DFT results

Calculations on Na2Ti9O19 (C2/m, no. 12) with r2SCAN meta-GGA yield an Eg (r2SCAN, no SOC) of 2.70 eV.
With r2SCAN meta-GGA, we obtain for NaZnF4 (P21/c, no. 14) a volume per atom of 12.6 Å³/atom.
With r2SCAN shifted to the HSE06 gap, we obtain for TlP2IO8 (C2/m, no. 12) a refractive index n at 30° from [100] (λ = 589 nm) of 1.99, an index of refraction along b at a wavelength of 589 nm of 2.10 and an index of refraction at 589 nm for light polarized 25° from the c-axis of 2.14.
Calculations on amorphous Ni80B18Si2 with r2SCAN meta-GGA (remark: a learned potential made the glass) yield a volumetric mass density of 8.41 g/cm³.
Calculations on Ba4SiAs4 (P42/nmc, no. 137) with r2SCAN+rVV10 yield a Ba 5p PDOS per atom integrated over occupied states of 6.0, an occupied Ba 5p band center relative to the valence band maximum of -13.28 eV, a Si 3p PDOS per atom integrated over occupied states of 2.6, an As 4s PDOS per atom integrated over occupied states of 1.7, an occupied As 4s band center relative to the valence band maximum of -9.65 eV and an As 4p PDOS per atom integrated over occupied states of 4.6.
With HSE06 hybrid DFT, we obtain for LiAgHfCl6 (P-31c, no. 163) a theoretical minimum direct band gap of 4.31 eV, a theoretical Eg (with SOC) of 4.23 eV and a theoretical direct band gap with SOC of 4.27 eV.
Calculations on RhBi3 (Cmcm, no. 63) with r2SCAN+rVV10 yield a DOS at EF with SOC of 0.49 per eV per atom.
Calculations on Ta2Nb6Mo (P-1, no. 2) with r2SCAN meta-GGA yield an orbital-resolved DOS at EF for Ta 5d (eV⁻¹ per Ta atom) of 1.09, an orbital-resolved DOS at EF for Nb 4d (eV⁻¹ per Nb atom) of 1.05 and an orbital-resolved DOS at EF for Mo 4d (eV⁻¹ per Mo atom) of 0.71.
With HSE06 hybrid DFT, we obtain for the Cu 2p3/2 core level of Cu2O (Cmcm) a VBM-referenced binding energy (BE) of 929.91 eV.
With r2SCAN+rVV10, we obtain for Sc5PSe4 (I4/m, no. 87) a total magnetic moment per atom of 0.00 Bohr magnetons per atom.
Calculations on InSb2S4Cl (001) (C2/m, no. 12) (outermost layer S, subsurface In, from the bulk band edges) with HSE06 hybrid DFT yield an E_vac − E_VBM of 6.59 eV.
Calculations on RbSrBO3 (P63/mmc) with r2SCAN meta-GGA yield an electron effective mass in the ab plane of 0.65 m_e and an electron effective mass along c of 0.34 m_e.
Calculations on L21 Ni2MnSn with r2SCAN+DMFT at 600 K with a fixed double counting, paramagnetic yield a DMFT gap in the paramagnetic phase of 0.0 eV, a largest instantaneous local magnetic moment along one axis from DMFT of 3.71 μ_B and a DMFT long-time local moment along one axis in the paramagnetic state, maximum over sites of 3.57 μ_B.
Calculations on P substituting for Sb in CuSbSnS4 (Imma) (1 in 4) with r2SCAN meta-GGA (remark: doubtful: this method may have relaxed the cell to another structure than the given one) yield a ΔE_sub of 0.58 eV.
Experimentally, unstrained GaN (F-43m) has a highest zone-centre phonon of 552 cm⁻¹. Calculations on zinc-blende gallium nitride (F-43m, no. 216) (+3% shear strain between [110] and [001]) with r2SCAN meta-GGA (remark: without LO-TO splitting) yield a highest optical phonon frequency at Γ of 556 1/cm.
With r2SCAN meta-GGA, we obtain for (NH4)2H2P2O6 (Pccn) an Eg (r2SCAN, no SOC) of 5.79 eV.
With r2SCAN+rVV10, we obtain for CrV2S6 (P2/c, no. 13) a Cr 3d PDOS per atom integrated over occupied states of 4.8, an occupied Cr 3d band center relative to the valence band maximum of -2.55 eV, a V 3d PDOS per atom integrated over occupied states of 3.7, an occupied V 3d band center relative to the valence band maximum of -3.08 eV, a S 3p PDOS per atom integrated over occupied states of 4.4 and an occupied S 3p band center relative to the valence band maximum of -3.32 eV.
With r2SCAN meta-GGA, we obtain for Na4WSe4S (P21/c, no. 14) a total magnetic moment per atom of 0.00 Bohr magnetons per atom.
Calculations on YScSi2O7 (C2, no. 5) with r2SCAN meta-GGA yield an avg. Bader vol. (Y) of 12.8 Å^3, an avg. Bader vol. (Sc) of 8.7 Å^3, an avg. Bader vol. (Si) of 2.8 Å^3 and an avg. Bader vol. (O) of 15.2 Å^3.
With r2SCAN meta-GGA, we obtain for Ba2Pt (P42/mnm, no. 136) a L* (CIELAB colour) of 72, a colour parameter a* of 2, a yellowness (b*) of 35 and a CIELAB chroma C* of 35.
Calculations on a Ba-site vacancy in Ba2HfSe2S2 (I4/mmm, no. 139) (in the growth that favours it most) with r2SCAN+rVV10 with HSE06 band edges (remark: further charges may be stable) yield a ΔEf(q = +4) with the Fermi energy at the VBM of -0.13 eV, a ΔEf(q = +3) with the Fermi energy at the VBM of 0.04 eV, a ΔEf(q = +2) with the Fermi energy at the VBM of 0.24 eV, a ΔEf(q = 0) with the Fermi energy at the VBM of 2.49 eV and a ΔEf(q = -2) with the Fermi energy at the VBM of 3.44 eV.
Calculations on Ti3RuO8 (Immm, no. 71) with r2SCAN meta-GGA yield a Vzz(Ru) of 17.4 ×10²¹ V/m², an asymmetry parameter of the electric field gradient at Ru of 0.31, a Ru quadrupolar coupling constant CQ (absolute value) of 194 MHz and a position of the highest-frequency peak in the ruthenium NQR spectrum of 57.1 MHz.
With r2SCAN meta-GGA, we obtain for La4InN (Cmcm, no. 63) a N quadrupolar coupling constant CQ (absolute value) of 0.207 MHz and a position of the highest-frequency peak in the nitrogen NQR spectrum of 0.187 MHz.
Calculations on WIr5 (Amm2) (-2.4% biaxial strain in the (100) plane) with PET-MAD-S 1.6 (machine-learned potential) yield an E_strained − E_unstrained of 31.46 meV atom⁻¹ and a direction-averaged in-plane stress σip (positive for tension) of -15.60 GPa.
With r2SCAN meta-GGA, we obtain for cubic magnesium silicide (at 300 K) a median mean free path of heat-carrying phonons of 27 nm, a median group velocity of heat-carrying phonons of 4.3 km s⁻¹ and a median relaxation time τ of the heat carriers of 5.4 ps.
With DSH, we obtain for Sn3Ge2SiN8 (R3m, no. 160) a theoretical electronic band gap of 2.29 eV.
With DFT (PBEsol), we obtain for CoNiCu2 (I-4m2) a volume per atom of 10.8 Å³/atom.
Calculations on a Mg substitutional on In in Na3Tm2InSe6 (C2/m, no. 12) (in the growth that favours it most) with r2SCAN+rVV10 with HSE06 band edges (remark: further charges may be stable) yield a ΔEf(q = +1) with the Fermi energy at the VBM of 0.69 eV, a ΔEf(q = 0) with the Fermi energy at the VBM of 0.49 eV and a ΔEf(q = -1) with the Fermi energy at the VBM of 0.79 eV.
Calculations on Y2RuZn4 (P4/nmm, no. 129) with r2SCAN meta-GGA yield an avg. Bader vol. (Y) of 15.9 Å^3, an avg. Bader vol. (Ru) of 21.3 Å^3 and an avg. Bader vol. (Zn) of 18.2 Å^3.
Calculations on a Ce substitutional on Mg in high-temperature clinoenstatite (magnesium metasilicate) (C2/c, no. 15) (site 4e at 0 0.74 0.25) with r2SCAN with HSE06 band edges (remark: further charges may be stable) yield a spectral width of the emission at T = 300 K (e⁻ capture, initial q = +2) of 0.72 eV.
Calculations on CoIn31Sn16Se16 (P2, no. 3) with r2SCAN+rVV10 yield a shear modulus of 17 GPa and a modulus of elasticity of 45 GPa.
With r2SCAN meta-GGA, we obtain for LiMgVO4 (Cmcm, no. 63) a Li RMS displacement per axis at 298 K of 0.124 angstrom, a Mg RMS displacement per axis at 298 K of 0.077 angstrom, a V RMS displacement per axis at 298 K of 0.065 angstrom and an O RMS displacement per axis at 298 K of 0.084 angstrom.